When hydrogen (space group #205) is calculated with G0W0+BSE, the binding energy of the lowest direct exciton is 3.372 eV, the energy of the lowest bright exciton is 12.53 eV and the refractive index at 589 nm with excitons is 1.272. Experiment gives H2 (P63/mmc) a refractive index of 1.13 (at 514 nm, 4.4 K).

We ran G0W0+BSE on ScAl2F9 (space group #164) and found that its binding energy of the lowest direct exciton is 3.222 eV and its energy of the lowest bright exciton is 10.19 eV.

We ran G0W0+BSE on CsCaCl3 (space group P4/mbm) and found that its binding energy of the lowest direct exciton is 1.062 eV and its refractive index at 589 nm with excitons is 1.700. As measured, CsCaCl3 (Pm-3m) has a refractive index of 1.603 (at 589 nm).

When SnSH2 (space group Cm) is calculated with HSE06+BSE, the binding energy of the lowest direct exciton is 0.635 eV and the energy of the lowest bright exciton is 2.543 eV.